Simulation summary

r2SCAN+rVV10 with HSE06 band edges run on cesium sodium telluride CsNaTe [P4/nmm], point defect Cs_{i}, in the growth limit that most favours this defect finished: formation energy with Fermi level at valence band top (charge +1) = -1.11 eV, formation energy with Fermi level at valence band top (charge 0) = 1.73 eV
r2SCAN meta-GGA run on barium silver germanide BaAgGe [Pmma] finished: mean Bader basin volume (Ba) = 28.9 Å³, mean Bader basin volume (Ag) = 29.8 Å³, mean Bader basin volume (Ge) = 28.2 Å³
r2SCAN+rVV10 run on Cr(110) on ZrC(001) (rock salt structure) finished: work of separation = 2.96 J/m², work of adhesion (at most twice the metal's surface energy) = 2.96 J/m², contact angle = 93 degrees, spacing = 1.65 Å
HSE06 hybrid DFT run on AgSbCl6 [C2/m] finished: calculated layer band gap = 2.22 eV
r2SCAN meta-GGA run on antiperovskite La3PbC finished: phonon-limited resistivity at 300 K = 98.2 μΩ cm
r2SCAN meta-GGA run on intermetallic Cu2FeGa [P4/mmm] finished: width of hyperbolic range = 0.00 eV, mean interband ε2 from 800 to 2500 nm = 35
r2SCAN meta-GGA run on intermetallic Ca3La3Pd4 [Amm2] finished: nearest neighbours (Pd–Pd) = 2.97 Å, nearest neighbours (Ca–Pd) = 3.10 Å, nearest neighbours (La–Pd) = 3.11 Å
optB88-vdW run on tungsten titanium iridium oxide WTi2IrO8 [Cmm2], neutral point defect V_{O} (site 4 of 4), supercell of 24 atoms finished: density of states within about 0.4 eV of the Fermi level = 0.174 states/eV per atom
r2SCAN+U run on copper magnesium nickel oxide Cu3MgNi4O12 [Im-3] finished: energy of formation = -0.98 eV/atom
HSE06 hybrid DFT run on LaYCu6Ga4Rh4O24 [P2/m] finished: calculated band gap with spin-orbit coupling = 1.09 eV
r2SCAN+SOC run on SrNbO2N [P4mm] finished: r2SCAN gap with the coupling = 2.00 eV; vs lab value: SrNbO2N (alloy, I4/mcm): band gap = 1.9 eV (optical absorption edge)
DFT (PBEsol) run on MnCo3 [P4/mmm] finished: energy of formation = 0.09 eV/atom
r2SCAN meta-GGA run on SrSeF [Immm] finished: interband onset = 1.98 eV, sunlight absorbed by an opaque piece = 78 %, width of hyperbolic range = 0.00 eV, mean interband ε2 from 800 to 2500 nm = 0.00
r2SCAN+rVV10 run on C10H16FeN6O2 [Cc] finished: field gradient Vzz (Fe) = 5.41 ×10²¹ V/m², field gradient's asymmetry (Fe) = 0.65
r2SCAN meta-GGA run on intermetallic Ta3Mo5 [Im-3m] finished: shear modulus = 101 GPa, Young's modulus = 268 GPa, Poisson ratio = 0.32, density = 13 g/cm³, hydrostatic bulk modulus = 252 GPa, universal anisotropy index = 0.40
r2SCAN meta-GGA run on Ca2NbO3N [Cmc21] finished: bulk modulus = 113 GPa